Computed values

## SrCa3Pb2 [Pn-3m]
r2SCAN results
volume: 38.3 A^3/atom

## orthorhombic La2Rh3B2 [Cmcm], without spin polarization
r2SCAN results
volume: 17.3 A^3/atom

## monoclinic Li7CuO2(O2)4 [C2/m]
PBE results
volume: 9.0 A^3/atom

## In [I4/mmm]
WC results
volume: 26.2 A^3/atom
lab value: volume = 26.14 Å³/atom (diffraction)

## KAgBi2S4 [Cmc21]
r2SCAN+D3 results
volume: 25.8 A^3/atom

## tetragonal Ca2ZnN2 [I4/mmm]
PBE results
volume: 16.3 A^3/atom
lab value: volume = 16.26 Å³/atom (diffraction)

## rhombohedral K2CuPd3O6 [R-3m]
r2SCAN results
volume: 16.0 A^3/atom

## orthorhombic zirconium disilicide [Fddd]
PBE results
volume: 16.6 A^3/atom
lab value: ZrSi2 (Cmcm): volume = 16.71 Å³/atom (diffraction)

## orthorhombic LuPtSi [Pnma]
r2SCAN results
volume: 17.7 A^3/atom

## rhombohedral Ba8RhBi [R-3]
r2SCAN results
volume: 55.6 A^3/atom

## hexagonal PdBe4Zn [P6_3mc]
r2SCAN results
volume: 9.7 A^3/atom

## rhombohedral RbScTe2 [R-3m]
r2SCAN+rVV10 results
volume: 33.6 A^3/atom

## tetragonal BaZnSbF [P4/nmm]
LDA results
volume: 22.5 A^3/atom
lab value: volume = 24.08 Å³/atom (293 K, diffraction)

## monoclinic CaHf3O6F2 [P2/c]
r2SCAN+rVV10 results
volume: 11.9 A^3/atom

## antifluorite rubidium sulphide, +1.6% biaxial strain parallel to (001)
SevenNet-0 (machine-learned potential) results
volume: 41.0 A^3/atom
lab value: unstrained Rb2S (Fm-3m): volume = 37.31 Å³/atom (diffraction)

## hexagonal LaPd2 [P6/mmm]
PBEsol results
volume: 21.7 A^3/atom